First-principles data

At the r2SCAN level, the Hf-Ti-Ga compound HfTi2Ga in P4/mmm, tetragonal shows a states at the Fermi level of 0.74 per eV per atom. According to r2SCAN, Tl2Sn(PO4)2 in P-3 has a mean electron effective mass of 1.10 m_e. According to r2SCAN, Ga2Al6N6AsP in Cm (+3% uniaxial strain along [100], other dimensions held) has a mean distance to the nearest neighbour of 1.979 Å, a shortest distance from P to its first shell of neighbours of 2.240 Å and a longest distance from P to its first shell of neighbours of 2.313 Å. At the r2SCAN level, Hf7TiO16 in P1 (remark: signs depend on the cell's orientation) shows a second-harmonic coefficient (d12) of -5.09 pm/V, a second-harmonic coefficient (d23) of -4.17 pm/V, a second-harmonic coefficient (d13) of 3.15 pm/V, a second-harmonic coefficient (d16) of 2.93 pm/V, a second-harmonic coefficient (d11) of -2.16 pm/V and a second-harmonic coefficient (d22) of -1.21 pm/V. When Ba3ZnTa2O9 (P-3m1) is measured, the highest zone-centre phonon is 806 cm⁻¹ (polycrystal, Raman). According to r2SCAN, barium zinc tantalum oxide (Ba3ZnTa2O9) in P-3m1, trigonal (remark: without LO-TO splitting) has a highest zone-center phonon frequency of 812 cm-1. At the anisotropic Eliashberg theory in r²SCAN level, Zr4BN3 in Pm-3m, cubic shows a superconducting temperature by anisotropic Eliashberg theory in r2SCAN, with any correction for spin-orbit coupling of 5.6 K. In the lab, unstrained Sn4SSe3 (alloy, Pnma) shows a band gap of 0.94 eV (300 K). At the r2SCAN level, Sn4SSe3 in C2/m, monoclinic ([001] axis strained uniaxially by -2.4%) shows a calculated band gap of 0.00 eV. At the r2SCAN level, the (110) surface of Mg-Au-In compound MgAuIn in F-43m, cubic shows a surface energy of 0.85 J/m2. At the r2SCAN level, CaBeSbH in P3m1, trigonal shows a hole mass (harmonic mean over directions) of 0.321 m_e. At the r²SCAN+rVV10 level, bismuth hafnium selenide (BiHfSe) in P3m1, trigonal shows a plasma frequency of 3.93 eV, a rms Fermi velocity of 6.05 ×10⁵ m/s, a resistivity times mean free path of 21.0 ×10⁻¹⁶ Ω m², a lowest plasma frequency of 0.82 eV, a highest plasma frequency of 4.78 eV and a resistivity times mean free path along best axis of 14.5 ×10⁻¹⁶ Ω m². According to r²SCAN with HSE06 band edges, interstitial O in In4Sn3O12 in P1 (in the growth that favours it most) has a formation energy with Fermi level at valence band top (charge +2) of 1.23 eV, a formation energy with Fermi level at valence band top (charge +1) of 1.90 eV, a formation energy with Fermi level at valence band top (charge 0) of 2.96 eV, a formation energy with Fermi level at valence band top (charge -1) of 5.56 eV and a formation energy with Fermi level at valence band top (charge -2) of 7.29 eV. According to r2SCAN, the Sc-Pd-Zn compound ScPd6Zn5 in Cmmm, orthorhombic has a volume of 14.5 Å³/atom. At the r²SCAN+rVV10 level, AgSbSe in Pnma, orthorhombic shows a net magnetic moment of 0.00 μB/atom. At the r2SCAN level, Sb4O5Br2 in P21/c shows a bulk over shear modulus of 1.90, a longitudinal sound speed of 3.26 km/s, a transverse sound speed of 1.81 km/s, a mean sound speed of 2.02 km/s, a Debye temperature of 217 K and a minimum lattice thermal conductivity of 0.50 W/(m K). According to Boltzmann equation in r²SCAN, chalcopyrite-type CuPN2 has a share of the lattice thermal conductivity that is tunnelling between modes at 300 K by the Boltzmann equation in r2SCAN of 2.14 %, a ratio of the best direction's lattice thermal conductivity to the worst's at 300 K by the Boltzmann equation in r2SCAN of 1.22, a lattice thermal conductivity in its worst direction at 300 K by the Boltzmann equation in r2SCAN of 14.03 W/(m K), a mean width of the phonons, as a share of their frequency, at 300 K by the Boltzmann equation in r2SCAN of 2.36 % and a mean lattice thermal conductivity in r2SCAN at 300 K of 15.1 W/(m K). According to PBEsol, the Sr-Ag-Zn compound Sr2AgZn in P4/mmm, tetragonal has a volume of 28.3 Å³/atom.